Laboratory data

Experiments find that Lu5Ir4Si10 (Sc5Co4Si10 type, P4/mbm, 38 atoms per cell) has a conventional cell volume of 649.1 Å³.
Experiments find that CdO (Fm-3m, Z = 4, 298 K) has a conventional cell volume of 103.1 Å³.
Experiment gives Be3Al2Si6O18 (beryl, P6/mcc, Z = 2) a conventional cell volume of 672.2 Å³.
Experiments find that RbBr (NaCl type, Fm-3m, 8 atoms per cell) has a conventional cell volume of 327.4 Å³.
Experiment gives GaN (hexagonal, P63mc, 4 atoms per cell) a conventional cell volume of 45.67 Å³.
Experiments find that LiMnAs (P4/nmm, 6 atoms per cell, neutron powder diffraction) has a conventional cell volume of 112.3 Å³.
Experiment gives ScPd (Pm-3m, 2 atoms per cell, experimental lattice constant quoted from earlier work) a conventional cell volume of 35.38 Å³.
Experiment gives PrMo6O12 (I4/m, Z = 4, 293 K, diffraction) a conventional cell volume of 850.4 Å³.
Experiment gives Ca3V2Ge3O12 (garnet, Ia-3d, 160 atoms per cell, X-ray diffraction) a conventional cell volume of 1872 Å³.
Experiment gives SiO2 (stishovite, P42/mnm, Z = 2) a conventional cell volume of 46.61 Å³.
Experiments find that NaAsS2 (P21/c, 16 atoms per cell, diffraction) has a conventional cell volume of 368 Å³.
Experiment gives LiCa3OsO6 (R-3c, hexagonal axes, 66 atoms per cell, 290 K, diffraction) a conventional cell volume of 802.9 Å³.